Simulation summary

r2SCAN with HSE06 band edges run on SnCdCu2Se2S2 in C2, no. 5, Dy on the Cd site (Dy(Cd)), in the growth regime where the defect forms most readily finished: ΔE_f(q = +1) with the Fermi energy at the VBM = 0.68 eV, ΔE_f(q = 0) with the Fermi energy at the VBM = 1.53 eV, ΔE_f(q = -1) with the Fermi energy at the VBM = 3.13 eV
GW (G0W0 from r2SCAN) run on ordered Mg0.25Hg0.5Cd0.25S in I-42m, no. 121 finished: computed E_g = 1.9 eV
r²SCAN run on alpha-ThC2 in C2/c, no. 15 finished: Th RMS displacement per axis at 0 K = 0.029 angstrom, C RMS displacement per axis at 0 K = 0.059 angstrom
r2SCAN+rVV10 run on orthorhombic PtO2(110) with a hexagonal WC(10-10) overlayer (remark: this method failed a lab check: work of separation) finished: ideal work of separation = 2.37 J m⁻²
r2SCAN+rVV10 run on amorphous Si80Sr12Ca8 oxide (remark: a learned potential made the glass; this method failed its lab check; its conductivities tend to be low) finished: Allen–Feldman (AF) thermal conductivity at T = 300 K = 0.783 W/m·K, thermal diffusivity at 300 K = 0.436 mm²/s
r2SCAN+D4 run on BiTeI in P3m1 finished: B_0 = 18 GPa; vs expt.: bulk modulus 20.5 GPa (third-order Birch-Murnaghan fit)
r²SCAN run on AgKTeF6 in P3, no. 143 finished: average volume of potassium atoms by Bader partitioning = 18.2 Å³, average volume of silver atoms by Bader partitioning = 22.7 Å³, average volume of tellurium atoms by Bader partitioning = 13.9 Å³, average volume of fluorine atoms by Bader partitioning = 14.2 Å³
GGA-PBEsol run on In5PtY3(10-10) surface in P-62m, no. 189, film thickness 6.4 Å finished: surface energy γ = 1.1 J m⁻²
r²SCAN run on Al2Ti5C3 in R-3m, no. 166 finished: mean force-constant self-term for Ti = 269 N/m, mean force-constant self-term for Al = 86 N/m, mean force-constant self-term for C = 268 N/m
r²SCAN run on ZnNiPr in P-62m, no. 189 finished: volume-normalised absorption cross-section of a small spherical particle in water over 400–700 nm = 16 μm²/μm³, volume-normalised absorption cross-section of a small spherical particle in water over 700–1350 nm = 5.1 μm²/μm³
r2SCAN + spin-orbit coupling run on Ti2In2O7 in C2/m, no. 12 finished: valence-band spin splitting = 0.00 meV, spin-splitting parameter α of the valence band = 0.00 eV Å, conduction-band spin splitting = 0.00 meV, spin-splitting coefficient α for conduction electrons = 0.00 eV Å
r²SCAN run on AlRu2P in Cmcm, no. 63 finished: ρ = 8.03 g/cm3
r²SCAN run on Zn6AuNi in C2/m, no. 12 finished: unscreened plasma frequency = 6.78 eV, rms Fermi velocity ⟨v_F²⟩^(1/2) = 10.0 ×10⁵ m/s, figure of merit ρ_0λ = 11.0 ×10⁻¹⁶ Ω m², lowest plasma frequency ω_p = 5.92 eV, maximum Drude plasma frequency = 7.58 eV, ρλ product along the best axis = 9.19 ×10⁻¹⁶ Ω m²
r²SCAN run on LaPtAuSi2 in P4/nmm finished: ε_2 at 0.5 eV excluding the intraband (Drude) term = 45, ε_2 at 0.75 eV excluding the intraband (Drude) term = 27, ε_2 at 1 eV excluding the intraband (Drude) term = 16, ε_2 at 1.25 eV excluding the intraband (Drude) term = 16, ε_2 at 1.5 eV excluding the intraband (Drude) term = 13, ε_2 at 2 eV excluding the intraband (Drude) term = 15
r2SCAN shifted to the HSE06 gap run on PuNd2Ca3N6 in C2/m, no. 12 finished: refractive index for 589 nm light polarised parallel to the b-axis = 2.89, refractive index (589 nm, nearly ⊥ ab plane) = 2.89, 589 nm refractive index along an indicatrix axis inclined at 4° to a = 3.22
G0W0 from r2SCAN run on ordered Ba0.75Sr0.25O2 in Cmmm, no. 65 finished: bandgap calculated with G0W0 = 4.94 eV
r2SCAN and r2SCAN+rVV10 run on IO2 in P2_1/c, no. 14 finished: high-frequency dielectric constant ε_∞ = 5.19, ionic contribution to the dielectric constant = 11.9, optical index n = 2.28, birefringence = 0.397, below-gap reflectance = 0.152, α_e = 6.61 Å³ per formula unit
r²SCAN run on Al3ZnO5 in P2_1/m, no. 11, spin-paired calculation finished: V/N = 11 Å3/atom
r2SCAN+U run on PuGaF6 in Fm-3m, no. 225 finished: E_form = -3.5 eV per atom
r2SCAN+rVV10 with HSE06 band edges run on HgBaSe2 in Pmc2_1, no. 26, Mn on the Hg site (Mn(Hg)), site 2b, x/a = 0.5, y/b = 0.14, z/c = 0.51 finished: ZPL of the conduction-band-to-defect transition (initial charge state +1) = 1.22 eV
r2SCAN+rVV10 run on Pb0.857Cd0.143Se in Fm-3m, random alloy finished: V/N = 28 Å3/atom
r2SCAN+rVV10 run on non-crystalline SiC0.562 (2.618 g/cc) (remark: a learned potential made the glass) finished: phonon heat capacity C_v(100 K) in the harmonic approximation = 0.213 J g⁻¹ K⁻¹, phonon heat capacity C_v(150 K) in the harmonic approximation = 0.388 J g⁻¹ K⁻¹, phonon heat capacity C_v(200 K) in the harmonic approximation = 0.538 J g⁻¹ K⁻¹, phonon heat capacity C_v(250 K) in the harmonic approximation = 0.657 J g⁻¹ K⁻¹, phonon heat capacity C_v(300 K) in the harmonic approximation = 0.749 J g⁻¹ K⁻¹, phonon heat capacity C_v(400 K) in the harmonic approximation = 0.873 J g⁻¹ K⁻¹
HSE run on MnNa2F6 in P-31m, no. 162, collinear AFM, moments changing sign from one (0001) plane to the next finished: computed E_g = 5.6 eV
r2SCAN+rVV10 with HSE06 band edges run on orthorhombic SiS2(100)/monoclinic Y2SiO5(11-1) stack finished: E_v(film) - E_v(substrate) = 1.14 eV, E_c(film) - E_c(substrate) = -1.54 eV